With r²SCAN, we obtain for YNi2B2C (I4/mmm, No. 139) (-1% isotropic strain within the (001) plane) a V/N of 10.6 Å³ per atom.
With r²SCAN, we obtain for LiRhS2 (P-3m1, No. 164) a V/N of 15.7 Å³ per atom.
Calculations on MoAu3 (Fm-3m, No. 225) with MACE-MPA-0 (machine-learned potential) (remark: not the ground state) yield a V/N of 17.5 Å³ per atom.
With PET-MAD-S 1.6 (machine-learned potential), we obtain for TiP-type ZrAs (+1% isotropic strain within the (0001) plane) a V/N of 20.7 Å³ per atom. Measurements on unstrained ZrAs (P63/mmc) find a volume of 20.16 Å³/atom (diffraction).
With MACE-MPA-0 (machine-learned potential), we obtain for BeSTe4 (I-4, No. 82) a V/N of 29.9 Å³ per atom.
Calculations on MnSbSe2Br (Pnma) with r²SCAN+rVV10 yield a V/N of 25.1 Å³ per atom. Measurements on it find a volume of 25.57 Å³/atom (diffraction).
With r²SCAN+rVV10, we obtain for Ca3PbSe4 (Pm-3m, No. 221) a V/N of 26.7 Å³ per atom.
With r²SCAN+rVV10, we obtain for CsBiTe (P4/nmm, No. 129) a V/N of 41.6 Å³ per atom.